DFT results

SrAgGa (space group Pnma); r²SCAN; volume-normalised absorption cross-section of a small spherical particle in water over 400–700 nm: 24 μm²/μm³; volume-normalised absorption cross-section of a small spherical particle in water over 700–1350 nm: 7.1 μm²/μm³
AlAu4 (space group No. 198); r²SCAN; cell volume per atom: 17 Å^3/atom [expt.: volume = 16.59 Å³/atom (diffraction)]
CuRhZrSc (space group No. 216), at a pressure of 12 GPa; TM; density of states within about 0.2 eV of the Fermi energy: 0.705 states/eV per atom; ⟨vF⟩: 4.119 10⁵ m/s
Sc3CoRh2 (space group P4/mmm); r²SCAN; plasma frequency: 3.98 eV; root mean square (RMS) electron velocity on the Fermi surface: 5.73 ×10⁵ m/s; resistivity–mean free path product (ρλ): 19.3 ×10⁻¹⁶ Ω m²; plasma frequency along the direction where it is lowest: 3.78 eV; maximum plasma frequency: 4.36 eV; ρλ product along the best axis: 16.9 ×10⁻¹⁶ Ω m²
Co2NbMg (space group No. 225); r²SCAN; reflectance at 450 nm: 57 %; reflectance at 550 nm: 58 %; reflectance at 633 nm: 56 %; reflectance at 650 nm: 56 %
MnCaSrO4 (space group No. 107); r2SCAN+U shifted to the HSE06 gap; calculated excess of the optical onset over the energy gap: 0.22 eV; photon energy hν at the 10 per micron onset of direct absorption: 3.40 eV; direct absorption coefficient at 589 nm: 0.00 per μm; theoretical maximum power conversion efficiency of a 0.5 μm thick solar cell from direct absorption: 8.5 %
Ga2Cd3Cl8 (space group No. 12); r2SCAN+rVV10; E_above_hull: 86 meV/atom; atomization energy per atom: 2.77 eV/atom; theoretical density: 3.56 g/cm³
buckhornite (AuBiPb2Te2S3); r2SCAN+rVV10; minimum bismuth–sulfur bond distance d_min: 2.61 Å; minimum gold–tellurium bond distance d_min: 2.68 Å; minimum lead–sulfur bond distance d_min: 2.81 Å
Ir2MnZr (space group No. 123); r²SCAN; principal EFG component Vzz at the Zr site: -2.77 ×10²¹ V/m²; asymmetry parameter of the electric field gradient at Zr: 0.12; magnitude of the Zr quadrupole coupling constant: 11.8 MHz; highest zero-field quadrupole resonance frequency of the Zr nuclei: 3.52 MHz; principal EFG component Vzz at the Mn site: -0.97 ×10²¹ V/m²; asymmetry parameter of the electric field gradient at Mn: 0.65
Li5NCl2 (space group No. 166); r²SCAN; static k value: 10
LaPt2B2C (space group I4/mmm), N substituting for C, 1 in 5; SOGGA; density of states within about 0.4 eV of the Fermi energy: 0.370 states/eV per atom
NpPmO4 (space group No. 127); r²SCAN (remark: 4f levels left out); E_above_hull: 8 meV/atom; theoretical density: 9.12 g/cm³; net non-4f magnetic moment: 2 μB per formula unit
CuAuSr2 (space group No. 225); AM05 (remark: without LO-TO splitting); highest optical phonon frequency at Γ: 133 cm⁻¹
Y4Mg3Ni (space group P4/mmm); r²SCAN; avg. Bader charge (Y): 1.10 e; avg. Bader charge (Mg): -0.77 e; avg. Bader charge (Ni): -2.09 e
KFe2Ge3O11H3 (space group No. 176); r2SCAN+U; calculated bandgap energy: 2.8 eV
CrTl2KBr6 (space group No. 148); HSE06; calculated bandgap energy: 2.6 eV
W4InSe8 (space group No. 216); r2SCAN shifted to the HSE06 gap; long-wavelength refractive index: 3.37; optical permittivity ε_opt: 11.4; refractive index at 589 nm: 3.94; photon energy hν at the 1 per micron onset of direct absorption: 1.09 eV; calculated excess of the optical onset over the energy gap: 0.18 eV; photon energy hν at the 10 per micron onset of direct absorption: 2.03 eV
Rb4OF2 (space group No. 55); r2SCAN+rVV10; E_above_hull: 15 meV/atom; atomization energy per atom: 3.27 eV/atom; theoretical density: 3.97 g/cm³
CoMnP2O7 (space group P1); r2SCAN+U; ΔHf: -2.3 eV/atom
InTi2C (space group No. 160); r²SCAN; maximum ρλ over the transport axes: 113 ×10⁻¹⁶ Ω m²
Ac2O3 (space group P-3m1), at 4 GPa; HSE06; lowest ω_opt(Γ) (< 0 if imaginary): 84.28 cm⁻¹
C10H10CoF6O5 (space group P-1); r2SCAN+rVV10; E_above_hull: 258 meV/atom; atomization energy per atom: 4.74 eV/atom; theoretical density: 1.97 g/cm³
ZrSrSiO5 (space group No. 15), negative charge carriers (e⁻); r2SCAN + SOC; S (900 K, doping 1e+18 cm⁻³): -722 μV/K; S (900 K, doping 1e+19 cm⁻³): -524 μV/K; S (900 K, doping 1e+20 cm⁻³): -329 μV/K; S (900 K, doping 1e+21 cm⁻³): -155 μV/K
pyrite-type CdSe2, wavelength: 630, thickness: 500, diameter: 5, bias: 0, gap: HSE06, bands: semilocal; HSE06, with r2SCAN's spin-orbit correction; calculated absorber energy bandgap (Eg) in the photodiode: 1.47 eV